Computed values

When Li2Te2O5 (lithium ditellurite) (Pbcn) is calculated with r2SCAN, the ΔE_f is -1.53 eV atom⁻¹.
We ran PBEsol on Ag2Ru4WTa (C2/m) and found that its lowest zone-center optical phonon frequency (negative if imaginary) is -44.18 1/cm.
We ran HISS on Pd9V7 (I4/mmm) and found that its mean atomic volume is 14.0 Å³/atom.
When SnZn2MgPN5 (P21) is calculated with HSE06, the theoretical bandgap is 3.01 eV.
We ran r2SCAN on PdPtAgBi (F-43m) and found that its occupation n_6s per Bi atom is 1.8, its band center ε_6s − E_F of occupied Bi states is -11.18 eV, its occupation n_6p per Bi atom is 3.2 and its band center ε_6p − E_F of occupied Bi states is -4.30 eV.
We ran HSE06 on molybdenum incorporated on the tellurium site (Mo_Te) in amorphous O0.6667Te0.3333 (average over sites) (remark: this method missed its lab check; a learned potential made the glass; only 3 of 6 sites gave a value) and found that its E_vert(+1→0) referenced to the valence band maximum is 3.44 eV and its energy separation from the vertical +1 → 0 level up to the conduction band edge is 0.47 eV.
We ran r2SCAN+rVV10 on AuBa4Sb2 (R-3m) and found that its volume-normalised absorption cross-section of a small spherical particle in water over 400–700 nm is 11 μm²/μm³ and its volume-normalised absorption cross-section of a small spherical particle in water over 700–1350 nm is 4.3 μm²/μm³.
When WSb2O6 (P21) is calculated with r2SCAN, the mean atomic volume is 14.3 Å³/atom. In the lab, WSb2O6 (P-1) shows a volume of 14.04 Å³/atom (295 K, diffraction).
When PuCrAgO6 (P-31c) is calculated with r2SCAN+U, the V_zz(Ag) is 0.94 ×10²¹ V/m², the Ag quadrupolar asymmetry parameter η_Q is 0.00, the V_zz(Cr) is -1.98 ×10²¹ V/m², the Cr quadrupolar asymmetry parameter η_Q is 0.00, the Cr quadrupolar coupling constant C_Q (absolute value) is 7.19 MHz and the frequency of the uppermost Cr NQR line is 3.59 MHz.
We ran r2SCAN on double perovskite barium magnesium tungstate (at the r2SCAN+rVV10 geometry) (remark: of the electrons alone, at long wavelengths) and found that its index of refraction is 2.06 and its birefringence magnitude is 0.000.
We ran r2SCAN on SrNdH5 (I41md) and found that its m* of holes parallel to the (001) plane is 0.34 mₑ and its m_h* along c is 0.26 mₑ.
We ran PBEsol on Al5Co4Si3 (P-43m) and found that its ΔE_f is -0.42 eV atom⁻¹.
We ran r2SCAN on HfNbTe4 (P-3m1) and found that its density of states within about 0.4 eV of the Fermi energy is 0.430 states/eV per atom.
When HoTb2Li3Se6 (C2/m) is calculated with r2SCAN, the density-of-states mass of conduction electrons is 1.1 mₑ, the N_c at 300 K is 3.1e+19 per cm³, the energy separation between the two lowest conduction bands is 0.56 eV, the hole effective mass is 0.76 mₑ, the DOS effective mass m*_DOS (holes) is 2.1 mₑ and the effective DOS N_v (T = 300 K) is 7.7e+19 per cm³.
We ran r2SCAN on the (001) surface of Li2TeS3 (P21/c) (7.7 Å film) and found that its theoretical bandgap is 1.45 eV. Experimentally, bulk Li2TeS3 (P21/c) has a band gap of 1.95 eV (powder, diffuse reflectance).
When Pd3Te2 (P21/m) is calculated with r2SCAN, the mean atomic volume is 21.5 Å³/atom.
We ran PET-MAD-S 1.6 (machine-learned potential) on baddeleyite-type TiO2 (P21/c) and found that its mean atomic volume is 9.8 Å³/atom. In the lab, TiO2 (P21/c) shows a volume of 8.68 Å³/atom (diffraction).
When Co4MnHf (F-43m) is calculated with r2SCAN, the site magnetic moment (max.) is 3.76 μB, the magnetization is 1.44 T, the modulus of the electron spin polarization P(E_F) is 62 % and the energy of the lowest non-ferromagnetic order relative to the ferromagnetic state is 97 meV per magnetic atom.
When Cs3Gd(PO4)2 (P21) is calculated with r2SCAN, the convex hull distance ΔE_hull is 0.0 meV atom⁻¹, the cohesive energy of the solid is 5.30 eV atom⁻¹ and the crystallographic density D_x is 4.54 g/cm3.
When Al3B2P3As2 (R3m) (+1.5% biaxial strain in the (0001) plane) is calculated with PBEsol, the mean atomic volume is 18.0 Å³/atom.
When the orthorhombic CaAg(001)/TaN(10-10) [P-6m2] interface is calculated with r2SCAN+rVV10, the work of separation W_sep is 1.84 J/m², the shortest nearest-neighbor distance across the interface is 2.26 Å and the contact potential difference (CPD) is -2.28 eV.
We ran diffusion Monte Carlo on wurtzite magnesium telluride (P63mc) (at the r2SCAN+rVV10 geometry) and found that its energy required to separate the solid into free neutral atoms is 3.10 eV atom⁻¹. In the lab, MgTe (phase not stated) shows a cohesive energy of 2.86 eV per atom (heats of formation).
When CdPt2Sr2 (Immm) is calculated with PBEsol, the density of states within about 0.2 eV of the Fermi energy is 0.439 states/eV per atom, the Drude ħω_p (rms average over x, y and z) is 4.598 eV and the ρ × λ (directional average) is 15.90 10⁻¹⁶ Ω m².
When Au2MgCa (P4/mmm) is calculated with HSE06, the theoretical bandgap is 0.00 eV.
When NpInCuSe3 (Cmcm) is calculated with r2SCAN+rVV10, the In quadrupolar coupling constant C_Q (absolute value) is 30.1 MHz and the frequency of the uppermost In NQR line is 4.88 MHz.
When Zr3B4 (Immm) is calculated with r2SCAN, the paramagnetic Curie–Weiss temperature is 14 K.
We ran PBEsol on CuLuO3 (Pm-3m) and found that its mean atomic volume is 10.3 Å³/atom.
When In3CuP2Te2 (P-4m2) is calculated with PET-MAD-S 1.6 (machine-learned potential) (remark: without LO-TO splitting), the highest phonon wavenumber at q = 0 (without LO–TO splitting) is 304 1/cm.
When WV3B2 (Amm2) is calculated with r2SCAN, the modulus of rigidity (G) is 149 GPa and the Young's modulus E is 378 GPa.
When La8Rh3IrAu4 (R-3m) is calculated with r2SCAN, the modulus of rigidity (G) is 24.0 GPa, the Young's modulus E is 63.9 GPa, the Poisson's ratio ν is 0.33, the crystallographic density D_x is 8.97 g/cm3, the bulk modulus (K) is 63.5 GPa and the elastic anisotropy index Aᵁ is 0.89.
When Os3Gd2Ba6O18 (C2/m) is calculated with r2SCAN (remark: the magnetic order is undecided), the site magnetic moment (max.) is 6.82 μB, the magnetization is 0.00 T and the modulus of the electron spin polarization P(E_F) is 0.00 %.
When Ga2Ni21B6 (Fm-3m) is calculated with r2SCAN, the occupation n_2p per B atom is 2.8 and the band center ε_2p − E_F of occupied B states is -4.82 eV.